crystal; space group; case; method; electronic specific heat coefficient [mJ/(mol K²)]; expt.
rhombohedral Pd3SeS5; #146; -; PBEsol+DMFT; 7.911; -
orthorhombic PdNb2Si2; #71; -1.5% strain applied along the [100] axis; PBEsol+DMFT; 4.360; -
Fe2CoAlC; P4/mmm; at 3 GPa; PBEsol+DMFT; 28.215; -
Y2Ni2In; Immm; -; PBEsol+DMFT; 10.425; -
TaNi; P21/m; -; PBEsol+DMFT; 5.692; -
NiRhCo8Pt; Cm; -; PBEsol+DMFT; 188.1; -
tetragonal Ni4Rh5; #139; -; PBEsol+DMFT; 60.975; -
Hf2ZrTiN4; Pmm2; -; PBEsol+DMFT; 7.232; -
tetragonal NiCoLuAs2; #129; -; PBEsol+DMFT; 7.075; -
NiV2S4; C2/m; (010) surface, 4.8 Å film; PBEsol+DMFT; 19.320; -
monoclinic Fe5VS8; #6; -; PBEsol+DMFT; 36.06; -
2H-NbS2; -; +1% strain applied along the [11-20] axis; PBEsol+DMFT; 7.863; NbS2 (P63/mmc): Sommerfeld coefficient 18.39 mJ/(mol K²) (below 10 K, from the heat capacity, on a polycrystal)
hexagonal NbTa2N3; #194; -; PBEsol+DMFT; 4.170; -
orthorhombic Al2Co2Ta; #69; -; PBEsol+DMFT; 42.075; -
Pt2Co3; R-3m; on the lattice of Pt2Cu3; PBEsol+DMFT; 113.40; -
tetragonal NiFeMn2; #119; -; PBEsol+DMFT; 45.76; -
Ti6CuP2; P-62m; -; PBEsol+DMFT; 20.448; -
Ti2FeCoSb2; I-42d; (110) surface, 6.2 Å film; PBEsol+DMFT; 53.610; -
L21 AlCo2Ta; -; -; PBEsol+DMFT; 20.160; -
orthorhombic V2Ti2CN3; #65; ε = +3.6% along [001], all other strain components zero; PBEsol+DMFT; 13.664; -
Mo3As; Pm-3n; on the lattice of Nb3As; PBEsol+DMFT; 8.428; -
monoclinic V2WS2Se4; #8; using the WMo2S2Se4 cell parameters; PBEsol+DMFT; 18.504; -
LaNiBi; P63/mmc; -; PBEsol+DMFT; 3.618; -
monoclinic Ni2Ti6N; #12; -; PBEsol+DMFT; 24.768; -